[HSE06] Ag₂Zn (space group #139), +1.2% biaxial strain parallel to (100): volume = 16.7 Å³/atom
[r²SCAN] PtAg2Au (space group R-3m): volume = 16.6 Å³/atom
[AM05] BaCaPBr (space group R3m): volume = 31.3 Å³/atom
[r2SCAN+rVV10] α-BiBr: volume = 34.6 Å³/atom; vs lab value: volume = 33.90 Å³/atom (diffraction)
[PET-OMat-S (machine-learned potential)] MgZnCd₃Te₅ (space group #1): volume = 34.5 Å³/atom
[r²SCAN] Mn₂TaGa (space group #225): volume = 14.6 Å³/atom
[PBEsol] Ag5Cd2 (space group P-1): volume = 17.5 Å³/atom
[r²SCAN] NdInO₃ (space group #62): volume = 13.7 Å³/atom
[r²SCAN] W8Pt (space group I4/mmm), at 4 GPa: volume = 15.8 Å³/atom
[r²SCAN] Na₃MnSc₂S₆ (space group #12): volume = 19.6 Å³/atom
[r²SCAN] CO₂ (space group #136): volume = 9.1 Å³/atom; vs lab value: CO2 (Pa-3): volume = 14.82 Å³/atom (150 K, diffraction)
[r²SCAN] CoIn₈ (space group #189): volume = 23.5 Å³/atom
[r²SCAN] Pd₃PtIn₄ (space group #166): volume = 17.5 Å³/atom
[r2SCAN+SOC] CsKH₂S₂ (space group #6), +2% biaxial strain parallel to (100): volume = 28.2 Å³/atom
[r²SCAN] BaPtF₆ (space group #166): volume = 14.7 Å³/atom
[r²SCAN] La₂MgGeO₆ (space group #148): volume = 11.7 Å³/atom